{"formula": "Ca2PbSnTe4", "sg": "P4/mmm", "xc": "r²SCAN+rVV10 shifted to the HSE06 gap", "refractive index in the long-wavelength limit": 4.05, "ion-clamped dielectric constant": 16.4, "index of refraction at 589 nm": 4.49, "zero-frequency electronic birefringence Δn(0)": 0.253, "birefringence value (Δn) at λ = 589 nm": 1.489, "direct-transition absorption onset at α = 1 × 10⁴ cm⁻¹ [eV]": 0.90}
{"formula": "CuAl2Si2O7F2(010)", "sg": "Pnma, #62", "case": "top layer F, then Al", "xc": "r2SCAN", "surface LUMO depth below the bulk conduction band minimum [eV]": 0.11, "mean tensile surface stress (τ11 + τ22)/2 [N/m]": -0.3}
{"formula": "Mg2Cr3O8", "sg": "P63mc", "xc": "r²SCAN+U", "modulus of elasticity in shear [GPa]": 72, "modulus of elasticity in tension [GPa]": 187}
{"formula": "TiP3N6", "sg": "P21/c, #14", "xc": "r²SCAN+rVV10", "remark": "the magnetic order is undecided", "maximum atomic magnetic moment μ_max [Bohr magnetons]": 0.69, "magnetization [T]": 0.11, "energy by which FM order is favored over the best competing order [meV per magnetic atom]": 0.0}
{"formula": "Cr3S4-type FeTi2S4", "sg": "C2/m, #12", "xc": "r2SCAN", "average volume per atom [Å3/atom]": 16.9}
{"formula": "Co3Ni4", "sg": "I4/mmm, #139", "xc": "r2SCAN", "centroid of the Co-projected phonon DOS [cm⁻¹]": 200, "centroid of the Ni-projected phonon DOS [cm⁻¹]": 212}
{"formula": "Ni21Zn2B20", "sg": "I4/mmm, #139", "xc": "r2SCAN", "compression modulus [GPa]": 255}
{"formula": "Zn12Sb5As3O24", "sg": "P1, #1", "xc": "PBEsol", "CBM effective mass [m0]": 1.81}
{"formula": "PtAu2", "sg": "I4/mmm, #139", "xc": "r2SCAN", "nearest-neighbour bond length d(Pt–Au) [Å]": 2.85}
{"formula": "RbCrP2Se6S", "sg": "C2, #5", "xc": "r²SCAN+rVV10 shifted to the HSE06 gap", "refractive index n for 589 nm light polarised normal to (001)": 2.60, "nb(589 nm)": 2.80, "refractive index at 589 nm for light polarized along a": 2.88}
{"formula": "NaBaCrH6", "sg": "F-43m, #216", "xc": "r2SCAN", "⟨V_Bader⟩(Na) [Å3]": 10.5, "⟨V_Bader⟩(Ba) [Å3]": 26.0, "⟨V_Bader⟩(Cr) [Å3]": 10.9, "⟨V_Bader⟩(H) [Å3]": 11.9}
{"formula": "C3H7NNiO7", "sg": "P212121, #19", "measured": "volume = 9.93 Å³/atom (293 K, diffraction)", "xc": "r²SCAN+U+rVV10", "average volume per atom [Å3/atom]": 9.7}
{"formula": "CaLu2O4", "sg": "Pnma, #62", "case": "lutetium-on-calcium antisite defect, in the growth that favours it most", "xc": "r²SCAN with HSE06 band edges", "ΔHf (EF = E_VBM + Eg/2) [eV]": -1.12}
{"formula": "Nb2WB2", "sg": "P4/mbm", "xc": "r2SCAN", "density [g/cm³]": 10.60, "cohesive energy (E_coh) [eV/atom]": 7.33, "density of states at the Fermi level [per eV per atom]": 0.249}
{"formula": "Sr3Ag8In3", "sg": "C2/m, #12", "case": "neutral vacancy on the indium sublattice (next to 4 Ag and 4 In), 28-atom cell, from the pure elements", "xc": "PET-MAD-S 1.6 (machine-learned potential)", "defect formation enthalpy ΔHf [eV]": 1.12}
{"formula": "ScSF", "sg": "P4/nmm", "case": "on the lattice of YSF", "xc": "r2SCAN", "lowest ω_opt(Γ) (< 0 if imaginary) [cm⁻¹]": -34.87, "direction-averaged optical dielectric constant": 7.300, "directionally averaged long-wavelength refractive index": 2.702}